Laboratory data

composition, source, unit cell volume [Å³]
"VP2H4O9 (P4/ncc, Z = 4, diffraction)", measured, 638.4
"KVBP2HO9 (P-1, 30 atoms per cell, 295 K, diffraction)", measured, 341.7